Computed values

CH6F6N3As in R-3m, No. 166 was studied in rMGGAC, where its calculated band-gap energy equals 4.46 eV.

H_i in CaTe2 in Pa-3, No. 205 was studied in r²SCAN+rVV10 with HSE06 band edges (remark: further charges may be stable), where its zero-phonon line for electron capture in charge state +1 equals 1.42 eV and its relaxation energy for electron capture in charge state +1 equals 0.93 eV.

CeCoGe in P4/nmm, No. 129 was studied in r2SCAN, where its ρλ figure of merit along the worst transport axis equals 26.6 ×10⁻¹⁶ Ω m² and its spin polarization of the current equals 26 %.

F_O in TiGeO4 in P2_1/c, No. 14 (4e Wyckoff site, (x, y, z) = (0.16, 0.19, 0.36)) was studied in r²SCAN with HSE06 band edges (remark: further charges may be stable), where its zero-phonon line for hole capture in charge state 0 equals 2.92 eV, its lattice relaxation energy for hole capture by the 0 charge state equals 0.80 eV, its mean phonon energy ħω for hole capture at q = 0 equals 80 meV, its lower-bound Huang-Rhys factor for capture of a hole by the defect with charge 0 equals 10.0, its classical NMP hole-capture barrier (initial charge state 0) equals 1.41 eV and its photoluminescence peak energy for radiative recombination of a valence-band hole with the defect in charge state 0 equals 2.12 eV.

Within HSE06, Mo5As2P3 in P-6m2, No. 187 is found to have a mean atomic volume of 14.7 Å³ per atom.

MnCo3 in P63/mmc was studied in PBEsol (remark: doubtful), where its magnetic moment per atom equals 0.02 μB per atom. When Co0.75Mn0.25 (alloy, Fm-3m) is measured, the saturation moment per atom is 0.5 μB (magnetisation).

Within r2SCAN, Co2IrGa in F-43m, No. 216 is found to have a calculated electronic band gap Eg with SOC included of 0.00 eV.

Ca2PbBiMn5AlO16 in Pm was studied in r²SCAN+U+rVV10, where its mean atomic volume equals 12.0 Å³ per atom.

La3Mg3PtAu2 in P-62m, No. 189 was studied in r2SCAN, where its unscreened Drude plasma frequency ħω_p equals 3.63 eV, its lowest bare plasma energy over all polarisations equals 3.32 eV, its lowest plasmon frequency equals 11.21 eV, its plasmonic FOM (−Re ε/Im ε) at 633 nm equals 0.56, its solar absorptance of an opaque sample equals 37 % and its visible transmittance T_vis at a film thickness of 10 nm equals 32 %.

Be2Zn2STe3 in P-4m2, No. 115 was studied in r2SCAN, where its effective mass of electrons equals 0.24 m0.

LaMn2SiN in Cmcm, No. 63 was studied in HSE06, where its calculated Eg^dir equals 0.14 eV.

Within r²SCAN+rVV10 with HSE06 band edges, H_i in beta-gallium(II) sulfide is found to have a zero-phonon line for electron capture in charge state 0 of 1.43 eV, a relaxation energy for electron capture in charge state 0 of 0.32 eV, a mean phonon energy Eph for capture of an electron by the 0 charge state of 47 meV, a lower-bound estimate of the Huang–Rhys parameter S for electron trapping in charge state 0 of 6.8, a classical electron capture barrier for charge state 0 of 0.97 eV and a luminescence peak if a centre of charge 0 captures an electron radiatively of 1.11 eV.